formula	space group	case	method	result	experimental value
LiPdGa2	Fm-3m	on the lattice of LiPdAl2	PET-OMAD-S (machine-learned potential)	lowest optical phonon frequency at Γ (imaginary shown as negative) 151.3 cm^-1	-
Heusler LuPd₂Pb	-	-	PET-OMAD-S (machine-learned potential)	lowest optical phonon frequency at Γ (imaginary shown as negative) 68.72 cm^-1	-
Ca₂AsBr	R3̄m	-	PET-OMAD-S (machine-learned potential)	lowest optical phonon frequency at Γ (imaginary shown as negative) 65.75 cm^-1; average lattice thermal conductivity at 300 K 1.527 W/(m K); basal-plane (⊥ c) lattice thermal conductivity at T = 300 K 1.738 W/(m K); c-axis component of the lattice thermal conductivity tensor at 300 K 1.105 W/(m K); mean phonon thermal conductivity κph at 300 K, excluding phonon-isotope scattering 1.539 W/(m K)	-
CdI2-type PdTe₂	-	-1.2% biaxial strain in the (0001) plane	GGA-PBEsol	lowest optical phonon frequency at Γ (imaginary shown as negative) 83.56 cm^-1; basal-plane resistivity due to electron-phonon scattering at 300 K 16.89 μΩ-cm; c-axis electron-phonon resistivity at 300 K 19.75 μΩ-cm; electron-phonon coupling strength λ 0.535; electron mean free path λ (300 K) 8.094 nm	unstrained PdTe2 (CdI2-type, P-3m1): resistivity = 70 μΩ cm (single crystal, in the basal plane, 300 K, electrical transport); unstrained PdTe2 (P-3m1): resistivity = 23 μΩ cm (single crystal, 295 K, electrical transport), electron–phonon coupling constant = 0.59 (polycrystal, by McMillan's formula, McMillan formula with mu* = 0.13)
hexagonal La2O3	P-3m1	-	GGA-PBEsol	lowest optical phonon frequency at Γ (imaginary shown as negative) 103.9 cm^-1; average lattice thermal conductivity at 300 K 4.104 W/(m K); basal-plane (⊥ c) lattice thermal conductivity at T = 300 K 4.147 W/(m K); c-axis component of the lattice thermal conductivity tensor at 300 K 4.016 W/(m K); mean phonon thermal conductivity κph at 300 K, excluding phonon-isotope scattering 4.105 W/(m K)	-
magnesium zinc oxide MgZnO₂	P6̄m2	+2% uniaxial strain along [1-100]	rigid-ion Morse (force field)	lowest optical phonon frequency at Γ (imaginary shown as negative) 215.7 cm^-1	-
GeSi₃	Pmn2₁	-	DFT-LDA	lowest optical phonon frequency at Γ (imaginary shown as negative) 93.96 cm^-1	-
intermetallic NiPtAl	I4mm	-	GGA-PBEsol	lowest optical phonon frequency at Γ (imaginary shown as negative) 134.3 cm^-1	-
zinc-blende AlP	F-43m	+1% biaxial strain in the (001) plane	GGA-PBEsol	lowest optical phonon frequency at Γ (imaginary shown as negative) 427.0 cm^-1; average lattice thermal conductivity at 300 K 84.32 W/(m K); basal-plane (⊥ c) lattice thermal conductivity at T = 300 K 86.01 W/(m K); c-axis component of the lattice thermal conductivity tensor at 300 K 80.93 W/(m K); mean phonon thermal conductivity κph at 300 K, excluding phonon-isotope scattering 84.32 W/(m K)	unstrained AlP (F-43m): thermal conductivity = 0.9 W/(cm K), or 90 W/(m K) (300 K); unstrained AlP (zincblende, F-43m): thermal conductivity = 0.9 W/(cm K), or 90 W/(m K)
PtGe₄Se₂Te₃	Cm	-	PET-MAD-S 1.6 (machine-learned potential)	lowest optical phonon frequency at Γ (imaginary shown as negative) 37.62 cm^-1	-
TaWNb2	F-43m	-	r2SCAN meta-GGA	lowest optical phonon frequency at Γ (imaginary shown as negative) 160.7 cm^-1; electron-phonon coupling strength λ 0.731; electron mean free path λ (300 K) 5.131 nm	-
rock-salt ScSb	-	+0.5% biaxial strain in the (110) plane	MACE-MPA-0 (machine-learned potential)	lowest optical phonon frequency at Γ (imaginary shown as negative) 189.1 cm^-1	-